Compound	Space group	Case	Functional	Remark	Result	experimental value
Ba2SrCl6	I4/mmm	-	r2SCAN+rVV10	-	volume 30.9 Å³ per atom	-
TiNb2Sn	Ama2	-	DFT (PBE)	-	volume 18.6 Å³ per atom	-
LaY2Pt	No. 62	-	DFT (r2SCAN)	-	density 7.15 g/cm^3; E_hull (compound itself excluded from the hull) 23 meV/atom; cohesive energy per atom 5.19 eV atom⁻¹; density of states at the Fermi energy 0.80 per eV per atom	-
NaCl-type LiBr	-	-	DFT (PBEsol)	without LO-TO splitting	top zone-centre optical mode 181 1/cm	LiBr (Fm-3m): highest zone-centre phonon 170 cm⁻¹ (film, far-infrared transmission)
MnOs	Pmma	-	DFT (r2SCAN)	-	maximum local magnetic moment 3.20 μB; magnetization 0.00 T; spin polarization ratio at the Fermi energy (absolute value) 0.0 %; energetic preference for ferromagnetism over the lowest-lying alternative ordering -15 meV per magnetic atom	-
BaMg2Au4	I4/mmm	-	PBEsol, quasi-harmonic to first order	-	mean linear thermal expansivity at 300 K calculated with the PBEsol functional 21.2 ×10⁻⁶ K⁻¹; mode-averaged Grüneisen parameter at 300 K calculated with the PBEsol functional 2.43; isochoric thermal pressure coefficient at 300 K calculated with the PBEsol functional 4.69 MPa/K	-
rutile SnO2	-	-	r2SCAN+rVV10	-	density 6.95 g/cm^3; E_hull (compound itself excluded from the hull) -549 meV/atom; cohesive energy per atom 5.01 eV atom⁻¹	density 6.95 g/cm³ (cassiterite, single crystal), cohesive energy 4.76 eV per atom (heats of formation)
ordered Ga0.75Al0.25N	No. 6	-	DFT (LDA)	-	computed band-gap energy 2.60 eV	Ga0.75Al0.25N (alloy): optical gap 4.2 eV (film, nanostructure, 10 K, approximate absorption edge, waveguide layer in GaN quantum dot heterostructure, photoluminescence excitation)
ZnAlSbSe	No. 25	-	r2SCAN+rVV10	-	electron density-of-states effective mass 0.18 m_0; electron effective mass in the lightest direction 0.15 m_0; electron effective mass in the heaviest direction 0.26 m_0; energy separation to the next conduction band at the CBM 1.33 eV; hole DOS mass 0.80 m_0; lowest hole effective mass in any crystal direction 0.12 m_0	-
Ti3Os2BeGa3	No. 189	-	DFT (r2SCAN)	-	computed band-gap energy 0.00 eV	-
ZrTaO3(BO3)	R3	-	r2SCAN+rVV10	-	heat of formation -3.10 eV atom⁻¹	-
Zn2NCl	No. 33	-	DFT (r2SCAN)	-	heat of formation -0.65 eV atom⁻¹	-
graphite (C)	P63/mmc	sheet, 1 layer	r2SCAN+rVV10	-	cleaving energy 0.36 J/m²	-
Ge3Si	P-4m2	+1.5% uniaxial strain along [001]	Tersoff (force field)	-	volume 22.1 Å³ per atom	-
InAl2As2Bi	No. 156	on the lattice of InAl2As2Sb	HSE06+D3(BJ)	-	computed band-gap energy 0.00 eV	-
AlBP2	No. 160	+1.6% uniaxial strain along [0001]	DFT (PBE)	-	computed band-gap energy 0.33 eV	-
glaserite-type K3LuV2O8	-	-	DFT (r2SCAN)	-	total magnetic moment per atom 0.00 μB per atom	-
hexagonal CdS	-	-	HSEsol	-	volume 24.6 Å³ per atom	volume 25.12 Å³/atom (diffraction)
LuAuGe	No. 186	-	DFT (PBE)	doubtful	average DOS within approximately ±0.2 eV of the Fermi level 0.145 states/eV per atom	-
Fr2CoO3	No. 63	-	r2SCAN+U	-	maximum local magnetic moment 2.84 μB; magnetization 0.00 T; energetic preference for ferromagnetism over the lowest-lying alternative ordering -289 meV per magnetic atom	-
BaSrAuN	Cmcm	-	hybrid DFT (HSE06)	-	computed min. direct gap 0.09 eV	-
Cs8Co2Se6I3	No. 8	-	r2SCAN+rVV10	-	volume 40.4 Å³ per atom	-
SrMg2Cd2	No. 139	wavelength: 282, thickness: 10	r2SCAN+rVV10	-	smallest principal value of ħω_p 6.26 eV; R(282 nm) 56 %; −ε′/ε″ (282 nm) 1.09; perceptual lightness L* 86; CIELAB a* -3; b* (yellowness/blueness) 11	-
LiGdSiO4	No. 82	-	DFT (PBE)	-	total magnetic moment per atom 0.00 μB per atom	-
ordered Cs0.5Na0.5Pd2As2	No. 12	-	DFT (r2SCAN)	-	heat of formation -0.51 eV atom⁻¹	-
NaNb3Au2	No. 123	-	DFT (r2SCAN)	-	heat of formation -0.10 eV atom⁻¹	-
YMn2B2	No. 139	-	DFT (r2SCAN)	-	density 5.88 g/cm^3; cohesive energy per atom 4.98 eV atom⁻¹; density of states at the Fermi energy 0.42 per eV per atom	-
cubic BAs	No. 216	+1.5% uniaxial strain along [111]	DFT (PBEsol)	-	incompressibility 134 GPa	unstrained BAs (cubic, F-43m): bulk modulus 148 GPa
Na2Si3O7·H2O	No. 14	-	r2SCAN+rVV10	-	volume 12.0 Å³ per atom	volume 12.32 Å³/atom (diffraction)
YLuCo6B4	No. 191	-	DFT (LDA)	-	average DOS within approximately ±0.4 eV of the Fermi level 0.616 states/eV per atom; alloy formation enthalpy from the P6/mmm parent compounds YCo3B2 and LuCo3B2 1.057 meV/atom	-
Rb2O2	No. 71	-	DFT (r2SCAN)	-	effective mass of electrons 0.71 m_0	-
Ti2ZnB2	No. 65	-	DFT (r2SCAN)	-	room-temperature resistivity 14.7 micro-ohm cm	-